Calculated properties

Compound & Symmetry & Case & Method & Remark & Result & experiment \\
\hline
monoclinic Ge$_{2}$N$_{2}$O & C2/m, No. 12 & - & r2SCAN & - & mean atomic volume 10.2 Å3/atom & Ge2N2O (Cmc21): volume 13.68 Å³/atom (diffraction) \\
tetragonal GeO$_{8}$Zr$_{3}$ & I-42m, No. 121 & - & r2SCAN & - & ∂E$_{g}$/∂p 8.2 meV/GPa; computed band-gap deformation potential dE_g/d ln V -1.77 eV; computed change in the smallest direct energy gap per unit volumetric strain -3.28 eV; modulus of hydrostatic compression 217 GPa & - \\
BiCuI4 & P4122 & - & r2SCAN+rVV10 & - & enthalpy of formation -0.37 eV per atom & - \\
monoclinic Ba$_{2}$BiH$_{2}$Mg$_{2}$Sb & P2$_{1}$/m, No. 11 & - & WC & - & enthalpy of formation -0.80 eV per atom & - \\
Ni6InBi & P4/mmm & - & r2SCAN & - & N(E$_{F}$) 0.56 per eV per atom & - \\
tetragonal NbP$_{2}$S$_{8}$ & P-4n2, No. 118 & temperature: 300 K & r2SCAN & - & median speed of the phonons responsible for heat conduction along the hardest heat-flow direction 0.97 km/s; median relaxation time of heat-carrying phonons along the lowest-κ direction 30 ps & - \\
triclinic Ba$_{2}$Cr$_{2}$O$_{8}$Sr & P1, No. 1 & - & r2SCAN+U & - & effective mass of holes at 16° to the b-axis 5.2 mₑ; hole mass 16° off the bc-plane normal 12 mₑ; hole effective mass m$_{h}$* at 11° from the (001) normal 20 mₑ & - \\
ClO4PrS & P21/c, no. 14 & - & r2SCAN & - & vibrational free energy at 50 K 80 meV/atom; vibrational free energy at 100 K 78 meV/atom; vibrational free energy at 200 K 67 meV/atom; vibrational free energy at 298 K 48 meV/atom; vibrational free energy at 600 K -42 meV/atom; vibrational free energy at 1000 K -214 meV/atom & - \\
monoclinic Cl$_{6}$CsIn$_{3}$K$_{2}$ & C2/m, No. 12 & - & r2SCAN+rVV10 & - & computed E$_{g}$^dir 3.04 eV & - \\
Na4CuTeO6 & C2/c & - & r2SCAN+U & - & volume magnetization μ$_{0M}$ 0.083 T & - \\
tetragonal Au$_{2}$SrZn$_{4}$ & P4$_{2}$/mnm, No. 136 & - & r2SCAN & - & computed VBM–CBM gap 0.00 eV & - \\
stibioclaudetite (AsO$_{3}$Sb) & - & germanium dopant on an arsenic site (Ge$_\text{As}$), under the most favorable growth conditions for the defect & r2SCAN+rVV10 with HSE06 band edges & further charges may be stable & formation energy (charge +1, Fermi level at VBM) 0.15 eV; formation energy (charge 0, Fermi level at VBM) 1.98 eV; formation energy (charge -1, Fermi level at VBM) 3.76 eV & - \\
Ag8BiSe6 & R-3 & - & r2SCAN & - & ε$_{2}$ at 0.5 eV excluding the intraband (Drude) term 3.7; ε$_{2}$ at 0.75 eV excluding the intraband (Drude) term 1.8; ε$_{2}$ at 1 eV excluding the intraband (Drude) term 2.1; ε$_{2}$ at 1.25 eV excluding the intraband (Drude) term 1.3; ε$_{2}$ at 1.5 eV excluding the intraband (Drude) term 0.73; ε$_{2}$ at 2 eV excluding the intraband (Drude) term 6.9 & - \\
monoclinic B$_{2}$Ba$_{2}$O$_{6}$V & C2/m, No. 12 & temperature: 600 K & r2SCAN+U & - & 50% quantile of the κ$_{L}$-weighted phonon frequency distribution for a 100 nm grain size 77 cm⁻¹; 90% quantile of the κ$_{L}$-weighted phonon frequency distribution for a 100 nm grain size 259 cm⁻¹ & - \\
orthorhombic GdOS & Cmce, No. 64 & - & r2SCAN & - & absolute value of eQV_zz/h at the oxygen nucleus 0.580 MHz; highest nuclear quadrupole resonance frequency of oxygen 0.157 MHz; main component V$_{zz}$ of the EFG tensor at S 25.2 ×10²¹ V/m²; asymmetry parameter of the electric field gradient at S 0.05; absolute value of eQV_zz/h at the sulfur nucleus 42.3 MHz; highest nuclear quadrupole resonance frequency of sulfur 21.2 MHz & - \\
monoclinic K$_{2}$Ti(O$_{2}$)F$_{4}$·H$_{2}$O & P2$_{1}$/c, No. 14 & - & r2SCAN & - & E above hull 66 meV/atom; cohesive energy (E$_{coh}$) 4.38 eV per atom; mass per unit volume 2.68 g cm⁻³ & - \\